{"compound": "tetragonal SrNiGaGe2", "space_group": "I4mm", "method": "PBEsol", "lowest optical phonon at the zone centre (negative if imaginary) [cm⁻¹]": 89.56, "resistivity from phonons at 300 K (in the basal plane) [μΩ cm]": 18.59, "resistivity from phonons at 300 K (along c) [μΩ cm]": 14.27, "electron-phonon coupling constant λ": 0.281, "electrons' mean free path at 300 K [nm]": 12.05}
{"compound": "orthorhombic NdFeO3 (neodymium orthoferrite)", "space_group": "Pnma", "method": "r2SCAN+U", "volume [Å³/atom]": 11.9, "measured": "volume = 11.82 Å³/atom (293 K, diffraction)"}
{"compound": "In0.5Ga0.5As0.25P0.75–Ge heterointerface (substrate: GaAs(110))", "method": "HSE06 + spin-orbit coupling", "remark": "this method failed a lab check: barrier for electrons", "electron barrier from the first layer into the second [eV]": -0.136}
{"compound": "orthorhombic Ta2NiP", "space_group": "Amm2", "method": "r2SCAN", "elastic constant (C44) [GPa]": 130, "elastic constant (C55) [GPa]": 124, "elastic constant (C66) [GPa]": 158}